DFT results

AgInTe2 (space group R-3m)
functional: GGA-PBEsol
softest optical mode frequency at q = 0 (negative if unstable): 59.77 cm-1
linear CTE α_avg (300 K): 19.08 ppm/°C
Gruneisen gamma at 300 K: 2.247
heat capacity at 300 K under constant pressure: 103.48 J/(mol K)
S at 298.15 K: 196.08 J/(mol K)
expt.: AgInTe2 (chalcopyrite, I-42d): linear thermal expansion coefficient 4.3 10⁻⁶/K (polycrystal)

AlBiCdS (space group R3m)
functional: r²SCAN
softest optical mode frequency at q = 0 (negative if unstable): 40.94 cm-1
linear CTE α_avg (300 K): 7.549 ppm/°C
linear thermal expansion coefficient perpendicular to the c axis at 300 K: 8.517 ppm/°C
c-axis coefficient of thermal expansion (CTE) at 300 K: 5.613 ppm/°C
Gruneisen gamma at 300 K: 0.827
heat capacity at 300 K under constant pressure: 92.92 J/(mol K)

GaN (space group P4_2/mnm)
functional: GGA-PBEsol
softest optical mode frequency at q = 0 (negative if unstable): 76.68 cm-1
linear CTE α_avg (300 K): 3.742 ppm/°C
Gruneisen gamma at 300 K: 0.782
heat capacity at 300 K under constant pressure: 35.90 J/(mol K)
S at 298.15 K: 33.70 J/(mol K)
expt.: GaN (P63mc): heat capacity 35.2 J/(mol K), standard entropy 36.5 J/(mol K) (powder, 298 K, heat-capacity calorimetry); GaN (hexagonal, P63mc): linear thermal expansion coefficient 5.59 10⁻⁶/K

Ag2BaP2Sr (space group P-3m1)
functional: PET-OMAD-S (machine-learned potential)
softest optical mode frequency at q = 0 (negative if unstable): 76.29 cm-1
linear CTE α_avg (300 K): 15.03 ppm/°C
linear thermal expansion coefficient perpendicular to the c axis at 300 K: 17.95 ppm/°C
c-axis coefficient of thermal expansion (CTE) at 300 K: 9.185 ppm/°C
Gruneisen gamma at 300 K: 1.471
heat capacity at 300 K under constant pressure: 145.98 J/(mol K)

CZr2 (space group R-3m)
functional: GGA-PBEsol
softest optical mode frequency at q = 0 (negative if unstable): 188.4 cm-1
linear CTE α_avg (300 K): 4.909 ppm/°C
Gruneisen gamma at 300 K: 0.898
heat capacity at 300 K under constant pressure: 62.52 J/(mol K)
S at 298.15 K: 68.43 J/(mol K)

Al2CoFe (space group Fm-3m), at 10 GPa
functional: PET-OMAD-S (machine-learned potential)
softest optical mode frequency at q = 0 (negative if unstable): 271.2 cm-1
linear CTE α_avg (300 K): 7.798 ppm/°C
Gruneisen gamma at 300 K: 1.660
heat capacity at 300 K under constant pressure: 84.36 J/(mol K)
S at 298.15 K: 77.32 J/(mol K)

Pt2Rh (space group P-3m1)
functional: GGA-PBEsol
softest optical mode frequency at q = 0 (negative if unstable): 79.01 cm-1
linear CTE α_avg (300 K): 8.112 ppm/°C
linear thermal expansion coefficient perpendicular to the c axis at 300 K: 7.621 ppm/°C
c-axis coefficient of thermal expansion (CTE) at 300 K: 9.095 ppm/°C
Gruneisen gamma at 300 K: 2.473
heat capacity at 300 K under constant pressure: 76.71 J/(mol K)

MgCdSn2P4 (space group I-4)
functional: PET-OMAD-S (machine-learned potential)
softest optical mode frequency at q = 0 (negative if unstable): 70.10 cm-1
linear CTE α_avg (300 K): 4.900 ppm/°C
Gruneisen gamma at 300 K: 0.589
heat capacity at 300 K under constant pressure: 179.84 J/(mol K)
S at 298.15 K: 244.00 J/(mol K)

Al2AsBi3In2 (space group P-4m2)
functional: r²SCAN
softest optical mode frequency at q = 0 (negative if unstable): 18.96 cm-1
linear CTE α_avg (300 K): 4.993 ppm/°C
Gruneisen gamma at 300 K: 0.583
heat capacity at 300 K under constant pressure: 190.16 J/(mol K)
S at 298.15 K: 333.20 J/(mol K)

OsSb2 (space group Pnnm)
functional: GGA-PBEsol
softest optical mode frequency at q = 0 (negative if unstable): 92.89 cm-1
linear CTE α_avg (300 K): 6.148 ppm/°C
Gruneisen gamma at 300 K: 1.411
heat capacity at 300 K under constant pressure: 71.73 J/(mol K)
S at 298.15 K: 103.32 J/(mol K)

AlBiGaP (space group Pmm2)
functional: PET-OMAD-S (machine-learned potential)
softest optical mode frequency at q = 0 (negative if unstable): 58.14 cm-1
linear CTE α_avg (300 K): 5.388 ppm/°C
Gruneisen gamma at 300 K: 0.614
heat capacity at 300 K under constant pressure: 91.52 J/(mol K)
S at 298.15 K: 137.60 J/(mol K)

α-quartz O2Si
functional: PET-OMAD-S (machine-learned potential)
softest optical mode frequency at q = 0 (negative if unstable): 123.2 cm-1
linear CTE α_avg (300 K): 5.562 ppm/°C
linear thermal expansion coefficient perpendicular to the c axis at 300 K: 4.613 ppm/°C
c-axis coefficient of thermal expansion (CTE) at 300 K: 7.462 ppm/°C
Gruneisen gamma at 300 K: 0.287
heat capacity at 300 K under constant pressure: 45.69 J/(mol K)
expt.: linear thermal expansion coefficient 14 10⁻⁶/K (quartz, 293 to 473 K), linear thermal expansion coefficient 13.7 10⁻⁶/K (α-quartz, single crystal, in the basal plane, 283 K), linear thermal expansion coefficient 14 10⁻⁶/K (low quartz, along c, 273 to 833 K), Grüneisen parameter 0.675 (quartz, 298 K), heat capacity 44.4 J/(mol K) (298.15 K, evaluated compilation)